DFT results

At the PBEsol level, tetragonal VNb2Mn3 intermetallic (space group P4/mmm, #123) (on the lattice of TaNb2Mn3) (remark: without LO-TO splitting) shows a highest phonon wavenumber at q = 0 (without LO–TO splitting) of 313 cm^-1.
At the r²SCAN+D3(BJ) level, tetragonal NaH2N (space group P-42_1m, #113) (-1.5% biaxial strain in the (001) plane, other dimensions held) (remark: without LO-TO splitting) shows a highest phonon wavenumber at q = 0 (without LO–TO splitting) of 3390 cm^-1. Experiment gives unstrained NaH2N (Fddd) a highest zone-centre phonon of 3258 cm⁻¹ (powder, 295 K, Raman spectroscopy).
At the PBEsol level, trigonal AgSnGaF6 (silver tin gallium fluoride) (space group P3, #143) (-1.5% biaxial strain in the (0001) plane) (remark: without LO-TO splitting) shows a highest phonon wavenumber at q = 0 (without LO–TO splitting) of 507 cm^-1.
According to r2SCAN, K2WO4 (space group I-42m) (remark: without LO-TO splitting) has a highest phonon wavenumber at q = 0 (without LO–TO splitting) of 937 cm^-1. Measurements on K2WO4 (C2/m) find a highest zone-centre phonon of 927 cm⁻¹ (powder, Raman spectroscopy).
According to PBEsol, trigonal LuBaO6Br (space group P312, #149) (on the lattice of BaLuO6I) (remark: without LO-TO splitting) has a highest phonon wavenumber at q = 0 (without LO–TO splitting) of 588 cm^-1.
According to r²SCAN+rVV10, trigonal RbNaThBr6 (rubidium sodium thorium bromide) (space group P-31c, #163) (remark: has imaginary modes; without LO-TO splitting) has a highest phonon wavenumber at q = 0 (without LO–TO splitting) of 213 cm^-1.
At the PBEsol level, cubic ScHfIrCo intermetallic (space group F-43m, #216) (remark: without LO-TO splitting) shows a highest phonon wavenumber at q = 0 (without LO–TO splitting) of 257 cm^-1.
According to MACE-MPA-0 (machine-learned potential), CrRu2Ir6 (space group C2/m) (remark: without LO-TO splitting) has a highest phonon wavenumber at q = 0 (without LO–TO splitting) of 234 cm^-1.
According to PBEsol, rhombohedral CdHg3Te4 (cadmium mercury telluride) (space group R3m, #160) (at 1.5 GPa) (remark: without LO-TO splitting) has a highest phonon wavenumber at q = 0 (without LO–TO splitting) of 156 cm^-1.
According to r2SCAN, monoclinic Zr4Zn2O (zirconium zinc oxide) (space group C2/m, #12) (remark: without LO-TO splitting) has a highest phonon wavenumber at q = 0 (without LO–TO splitting) of 441 cm^-1.
At the r²SCAN+rVV10 level, tetragonal Ba2GeSb4S10 (space group P4_2/mbc, #135) (remark: without LO-TO splitting) shows a highest phonon wavenumber at q = 0 (without LO–TO splitting) of 402 cm^-1.
At the PBEsol level, rhombohedral TlInCl3 (thallium indium chloride) (space group R3, #146) (+0.75% biaxial strain in the (0001) plane) (remark: without LO-TO splitting) shows a highest phonon wavenumber at q = 0 (without LO–TO splitting) of 248 cm^-1.